DFT-r2SCAN predicts that RuB [P-6m2] (-0.8% uniaxial strain along [11-20]) has a density of states within about 0.2 eV of the Fermi energy of 0.257 states/eV per atom, an average Fermi velocity of 7.066 10⁵ m/s, an elastic strain energy of 1.009 meV per atom and a stress along the uniaxial loading direction (positive for tension) of -3.981 GPa.
WC predicts that GaInPdBa [R3m] has a density of states within about 0.2 eV of the Fermi energy of 0.707 states/eV per atom and an average Fermi velocity of 4.353 10⁵ m/s.
HISS+SOC predicts that AlBNAs [Pmm2] (on the lattice of AlBNP) has a density of states within about 0.2 eV of the Fermi energy of 0.132 states/eV per atom.
r2SCAN+D4+SOC predicts that InAg$_{6}$Ba$_{2}$ [P-3m1] has a density of states within about 0.2 eV of the Fermi energy of 0.434 states/eV per atom.
vdW-DF3-opt1 predicts that TaPd [P4/nmm] (+3% biaxial strain in the (001) plane) has a density of states within about 0.2 eV of the Fermi energy of 0.637 states/eV per atom, an average Fermi velocity of 3.998 10⁵ m/s, an elastic strain energy of 26.92 meV per atom and an average in-plane stress (tensile positive) of 8.702 GPa.
DFT-PBEsol gives a (0001) surface slab of Sn$_{4}$AuPt$_{2}$ (about 9 Å thick (on the ordered crystal's own axes), with Si for the outermost Sn) (remark: doubtful) a density of states within about 0.2 eV of the Fermi energy of 0.535 states/eV per atom.
mBEEF gives Cu3Si [Pmm2] a density of states within about 0.2 eV of the Fermi energy of 0.247 states/eV per atom and an average Fermi velocity of 9.404 10⁵ m/s.
In experiments on CuEuAs (P63/mmc), the ordered moment is 6.95 μB (for Eu, at 1.5 K, by neutron diffraction, on a powder). DFT-PBEsol gives CuEuAs [I4$_{1}$md] a density of states within about 0.2 eV of the Fermi energy of 1.745 states/eV per atom, a spin polarisation in the vicinity of the Fermi level of 98.02 % and a maximum site-projected spin moment of 6.528 μ_B.